At the DFT-r2SCAN level, ZrAg2Zn9 (space group R-3m) shows an orbital-resolved DOS at EF for Zr 4d (eV⁻¹ per Zr atom) of 2.27, an orbital-resolved DOS at EF for Ag 4d (eV⁻¹ per Ag atom) of 0.031 and an orbital-resolved DOS at EF for Zn 3d (eV⁻¹ per Zn atom) of 0.009.
At the DFT-r2SCAN level, Y6FeAl2 (space group P-62m, no. 189) shows a CIE L* of 71, an a* value of 8, a b* value of -5 and a C* (CIELAB color) of 9.
According to DFT-r2SCAN, Ir2TaIn (space group P4/mmm, no. 123) has an optical absorption per unit volume of a small spherical particle in water between 400 and 700 nm of 13 μm²/μm³ and an optical absorption per unit volume of a small spherical particle in water between 700 and 1350 nm of 5.5 μm²/μm³.
At the r2SCAN+rVV10 level, the (010) surface of C6H8Cl2O4Pb2 (space group P21/c) (ending in Cl over Pb, from the bulk band edges) shows an E_vac − E_CBM of 3.2 eV.
At the DFT-r2SCAN level, MgAl(HPO4)(PO4)·2H2O (space group P2_1, no. 4) shows an E_hull of 8 meV atom⁻¹, a cohesive energy per atom of 4.87 eV/atom and a calculated density of 2.46 g/cm3.
At the DFT-HSE06 level, LiYS2 (space group R-3m, no. 166) shows a calculated minimum direct band gap of 4.01 eV and a bandgap calculated with spin–orbit coupling (SOC) of 2.89 eV.
According to DFT-r2SCAN, Rb2SiP4O13 (space group P-1, no. 2) has an average atomic basin volume of rubidium from Bader analysis of 26.6 Å^3, an average atomic basin volume of silicon from Bader analysis of 2.5 Å^3, an average atomic basin volume of phosphorus from Bader analysis of 2.8 Å^3 and an average atomic basin volume of oxygen from Bader analysis of 15.8 Å^3.
At the DFT-PBEsol level, MgCdZn2TeSe3 (space group Cm, no. 8) (+0.75% shear strain between [010] and [001]) shows a calculated minimum direct energy gap of 1.119 eV.
According to DFT-HSE06, Ba2CuO3 (space group Immm, no. 71) has a calculated minimum direct band gap of 3.08 eV.
According to DFT-r2SCAN, LaScAgZn (space group F-43m, no. 216) has a heat of formation of -0.2 eV/atom.
According to r2SCAN+U, K3Ni2SbO6 (space group P6_3/mcm, no. 193) has a calculated density of 4.91 g/cm3 and a formation energy with respect to competing phases of 4 meV atom⁻¹.
At the r2SCAN+U level, VOF (vanadium(III) oxyfluoride) (space group P2/m, no. 10) shows a 3d orbital population per V atom (occupied states) of 3.1, a VBM-referenced center of mass of the occupied V 3d partial DOS of -2.99 eV, a 2p orbital population per O atom (occupied states) of 5.0, a VBM-referenced center of mass of the occupied O 2p partial DOS of -4.62 eV, a 2p orbital population per F atom (occupied states) of 5.6 and a VBM-referenced center of mass of the occupied F 2p partial DOS of -7.26 eV.
At the DFT-HSE06 level, Rb2Mg2BiSb (space group P4mm, no. 99) shows a calculated minimum direct band gap of 1.45 eV, a bandgap calculated with spin–orbit coupling (SOC) of 0.93 eV and a calculated minimum vertical band gap in the presence of SOC of 1.00 eV.
At the DFT-r2SCAN level, Sc3Co2Pt (space group P4/mmm) shows a minimum Sc–Co interatomic distance of 2.71 Å and a minimum Sc–Pt interatomic distance of 2.82 Å.
According to DFT-r2SCAN, a film of Nb3Au2 on diamond (110) has an interfacial energy of 3.40 J/m².
In experiments on MgWO4 (P2/c), the highest zone-centre phonon is 917 cm⁻¹ (Raman spectroscopy). According to r2SCAN+rVV10, MgWO4 (magnesium tungstate) (space group C2/c, no. 15) (remark: without LO-TO splitting) has a highest Γ-point phonon frequency of 949 cm⁻¹.
According to DFT-r2SCAN, Ta2Pd6Pt (space group C2/m, no. 12) has a mean atomic volume of 15 Å^3/atom.
According to r2SCAN+SOC, Al2SiS (space group I-42d, no. 122) has an intrinsic conductivity normalised by the relaxation time τ at 900 K of 0.0022 ×10¹⁸ per Ω m s.
At the DFT-r2SCAN level, V6MnFe (space group I4/mmm) shows a C11 of 211 GPa, a C12 of 85.9 GPa, a C13 of 60.7 GPa, a C33 of 269 GPa, a C44 of 65.9 GPa and a C66 of 101 GPa.
According to DFT-r2SCAN, the (100) surface of Pd3PbSn5 (space group P4/nmm, no. 129) has a work function Φ of 4.4 eV.
According to DFT-r2SCAN, Nb10Ga6C (space group P-31m) has a 2p orbital population per C atom (occupied states) of 3.2 and a DOS-weighted average of E − EF over occupied C 2p states of -3.89 eV.
At the DFT-HSE06 level, the random-alloy phase of Sn(Se0.8705Te0.1295)2 (space group P-3m1, no. 164) shows a calculated Eg of 0.9 eV.
According to r2SCAN+U shifted to the HSE06 gap, K2CrOF5 (space group Cmcm) has a refractive index for 589 nm light polarised parallel to the a-axis of 1.53, a refractive index along the b axis at 589 nm of 1.76 and a n (E ∥ c, λ = 589 nm) of 1.54.
At the DFT-r2SCAN level, Ag6SF5 (space group C2/m, no. 12) shows a heat of formation of -1.0 eV/atom.
According to DFT-r2SCAN, Cs3NaPb4 (space group Cmcm, no. 63) has a C11 of 20.6 GPa, a C12 of 6.3 GPa, a C13 of 5.6 GPa, a C22 of 20.2 GPa, a C23 of 10.0 GPa and a C33 of 19.5 GPa.
At the r2SCAN+U+rVV10 shifted to the HSE06 gap level, CsCoBr3 (space group C2/m) shows a photon energy at which the direct absorption coefficient reaches 1 μm⁻¹ of 4.08 eV, a calculated excess of the optical onset over the energy gap of 0.19 eV, a photon energy at which the direct absorption coefficient reaches 10 μm⁻¹ of 4.34 eV, a direct absorption coefficient at 589 nm of 0.00 per μm and an ideal solar cell efficiency for a 0.5 μm thick absorber with direct absorption only of 0.0 %.
According to DFT-r2SCAN, LiScS2 (space group R-3m) has a heat capacity per unit mass at constant volume and 298 K of 0.774 J/(g K).
According to r2SCAN+U, CeScCl5 (space group P2_1/m, no. 11) has a net magnetic moment μ of 0.3 μB/atom.
At the r2SCAN+rVV10 shifted to the HSE06 gap level, NbS2 (space group P-6m2) shows a calculated excess of the optical onset over the energy gap of 0.28 eV, a photon energy at which the direct absorption coefficient reaches 10 μm⁻¹ of 0.76 eV, a direct absorption coefficient at 589 nm of 13 per μm and an ideal solar cell efficiency for a 0.5 μm thick absorber with direct absorption only of 11.1 %.
According to DFT-HSE06, V3Mo5 (space group P4/mmm, no. 123) has a bulk modulus B of 262 GPa.
According to r2SCAN+rVV10 with HSE06 band edges, a nitrogen-on-sulfur substitution (N_S) in CuScSb2S5 (space group Cmc2_1, no. 36) (site 4a at 0 0.21 0.8, in the growth that favours it most) has a charge-state +1 formation energy (EF at the VB maximum) of 3.29 eV, a charge-state 0 formation energy (EF at the VB maximum) of 2.79 eV and a charge-state -1 formation energy (EF at the VB maximum) of 2.81 eV.
According to DFT-r2SCAN, HfRu6Al5 (space group Immm, no. 71) has an average atomic basin volume of hafnium from Bader analysis of 11.5 Å^3, an average atomic basin volume of ruthenium from Bader analysis of 21.3 Å^3 and an average atomic basin volume of aluminum from Bader analysis of 5.5 Å^3.